Computed values

Compound, Space group, Case, experiment, Theory, Remark, Result
hcp copper, P63/mmc, "biaxial ε_∥ = +1.5%, (0001) plane", -, HSE06 hybrid DFT, -, electronic density of states near the Fermi level (within about 0.2 eV) 0.236 states/eV per atom; ⟨v_F⟩ 13.75 10⁵ m/s; total energy per atom referenced to zero strain 1.737 meV per atom; mean in-plane stress (negative in compression) 3.204 GPa
ZnAgF3, Pm-3m, free carriers (electrons), -, r2SCAN + spin-orbit coupling, -, thermopower at 600 K for a doping level of 1e+18 cm⁻³ -478 uV/K; thermopower at 600 K for a doping level of 1e+19 cm⁻³ -283 uV/K; thermopower at 600 K for a doping level of 1e+20 cm⁻³ -113 uV/K
V3B4, P-4m2, -, -, r2SCAN meta-GGA, -, compression modulus 295 GPa
GaLa3Te6, Cmc21, -, -, r2SCAN+rVV10, -, "a-axis hole mass m_h,a 0.26 mₑ; effective mass of holes in the c direction 0.94 mₑ; m_h* along b 4.3 mₑ"
IrPTe, Pbca, -, -, r2SCAN meta-GGA, -, mean Bader basin volume V_Bader of Ir 18.5 Å3; mean Bader basin volume V_Bader of P 15.8 Å3; mean Bader basin volume V_Bader of Te 22.5 Å3
TaCu2AgTe2Se2, Cmm2, -, -, r2SCAN meta-GGA, -, density 6.44 g/cc; E_compound − E_competing phases 7 meV per atom; cohesive energy of the solid 3.96 eV/atom
GaTh2, I4/mcm, -, -, r2SCAN meta-GGA, -, Ga–Ga nearest-neighbor distance 2.92 angstrom; nearest-neighbour bond length d(Th–Ga) 3.20 angstrom
ZrNI/ZrNCl vdW heterojunction, -, -, -, r2SCAN+rVV10, -, binding energy between the layers 13.60 meV/Å²; interlayer distance d 3.557 angstrom; interfacial dipole shift 0.038 eV
pyroxene CoSrGe2O6, -, -, -, r2SCAN+U, -, formation enthalpy -2.15 eV/atom
PdAu4Ag3, I4/mmm, +1.2% biaxial strain in the (001) plane, -, r2SCAN meta-GGA, -, cell parameter a 4.138 angstrom; lattice parameter c 15.99 angstrom; density 14.77 g/cc; average nearest-neighbor distance 2.867 angstrom; minimum first-shell distance around Au 2.858 angstrom; longest Au–X distance (X = first-shell neighbor) 2.926 angstrom
Al4SiC4, P63mc, -, "band gap = 2.4 eV (hexagonal, single crystal, UV-Vis-NIR transmittance)", GW (G0W0 from r2SCAN), -, theoretical VBM–CBM gap 2.21 eV
ScY2N3, P-3m1, "Sc_i, under the most favorable growth conditions for the defect", -, r2SCAN with HSE06 band edges, further charges may be stable, ΔE_f(q = 0) with the Fermi energy at the VBM 3.50 eV
Co2CuAl3, P4/mmm, -, -, r2SCAN meta-GGA, -, shear modulus of elasticity 102 GPa; Young's modulus E 253 GPa; lateral contraction ratio ν 0.24; density 6.10 g/cc; bulk modulus of elasticity 161 GPa; universal anisotropy 0.84
neptunium(III) iodide, Cmcm, "ultrathin sheet, 1 monolayer", -, rVV10, -, cleavage energy 0.31 J/m^2
YB2C, Pbam, -, -, r2SCAN meta-GGA, -, compression modulus 185 GPa
tetragonal BaTe3(101)/cubic K2Se(111) heterostructure, -, -, -, r2SCAN+rVV10 with HSE06 band edges, -, VBO (BaTe3 − K2Se) -0.03 eV; CBO (BaTe3 − K2Se) -1.61 eV
Zn10Pd2Ca, Fmmm, -, -, r2SCAN meta-GGA, -, palladium 4d occupation number per atom 9.6; occupied Pd 4d band centre relative to E_F -3.39 eV; zinc 3d occupation number per atom 10; occupied Zn 3d band centre relative to E_F -7.60 eV
Sb16Se21S3, P-1, Sn_Sb, -, "the study of a defect (r2SCAN+rVV10, along one configuration coordinate)", -, defect electron-phonon coupling strength (Huang-Rhys S) 21.0; room-temperature spectral width of the acceptor emission 0.35 eV
CuBaF4, Cmc21, -, -, r2SCAN meta-GGA, -, E_above_hull 0.0 meV per atom; cohesive energy of the solid 4.61 eV/atom; density 5.34 g/cc
YbOCl, R-3m, -, -, r2SCAN+D3(BJ), doubtful: two programs disagree under rVV10, lowest ω_opt(Γ) (< 0 if imaginary) 76.88 cm-1
Ba4Mg, I4/mmm, -, -, r2SCAN meta-GGA, -, η of the EFG at Mg 0.00
CeCaK2F8, I-4m2, -, -, r2SCAN meta-GGA, -, r2SCAN gap without SOC 2.94 eV
RhRu2O6, P321, -, -, r2SCAN meta-GGA, -, volume magnetization μ_0M 0.11 T; spin polarization P at the Fermi energy 0.0 %
ScAsS3, Pnma, H_i, -, HSE06 hybrid DFT, -, transition level (+/-) above E_v 1.45 eV; transition level (+/-) below E_c 0.14 eV
thallium bismuth ditelluride, R-3m, at the r2SCAN+rVV10 geometry, -, G0W0 from r2SCAN, -, theoretical VBM–CBM gap 0.79 eV
Na2CrO4, R-3, "+1% biaxial strain in the (0001) plane, other dimensions held", -, r2SCAN meta-GGA, without LO-TO splitting, ω_max(Γ) 969 cm-1
Ag5Pd3, Cmmm, -, -, r2SCAN meta-GGA, -, "ε″ (interband, 0.5 eV) 7.8; ε″ (interband, 0.75 eV) 5.8; ε″ (interband, 1 eV) 10; ε″ (interband, 1.25 eV) 13; ε″ (interband, 1.5 eV) 14; ε″ (interband, 2 eV) 13"
AcLaO2Te, Cmcm, -, -, HSE06 hybrid DFT, -, formation enthalpy -2.51 eV/atom
Ga2La5Sb2, Cmce, -, -, r2SCAN meta-GGA, -, volume 31.9 A^3/atom
Cu2FeO4, Imma, -, -, r2SCAN+U, -, density 5.72 g/cc; E_compound − E_competing phases 110 meV per atom
BiCuOTe, P4/nmm, -, -, r2SCAN meta-GGA, -, volume 19.6 A^3/atom
Ge4SSe3, R-3m, -, -, HSE06 hybrid DFT, -, volume 21.5 A^3/atom